Calculated properties

When C2 Si1 Ti1 [R3m] is calculated with PBE0, the theoretical direct band gap is 2.908 eV.
When yttrium tantalate [Cmc2<sub>1</sub>] is calculated with r2SCAN, the average volume per atom is 13 Å^3/atom. In the lab, YTaO4 (P2/c) shows a volume of 12.22 Å³/atom (diffraction).
When B2 Ca1 Ge1 O6 [R-3] is calculated with PBE, the theoretical direct band gap is 4.58 eV.
When Sm1 Te4 Tl5 [P-1] is calculated with r²SCAN+rVV10, the bulk modulus B is 31 GPa.
When Cl4 In1 Na3 [R3m] (metal: Na) is calculated with r2SCAN, the onset voltage of reduction relative to sodium is 2.23 V, the theoretical Na capacity of the first reduction plateau is 82 mAh/g, the oxidative decomposition voltage relative to sodium metal is 2.38 V and the Na capacity of the first oxidation step is 165 mAh/g.
When the (11-20) surface plane of Cr1 Mo2 N4 V1 [P-3m1] (thickness t = 4.2 Å) is calculated with SevenNet-0 (machine-learned potential), the E<sub>surf</sub> is 1.8 J/m².
When Cu1 Pd1 Sn2 [P-3m1] is calculated with r2SCAN, the bulk modulus B is 102 GPa.
We ran r2SCAN on YPd5Al2 [I4/mmm] and found that its average volume per atom is 16 Å^3/atom.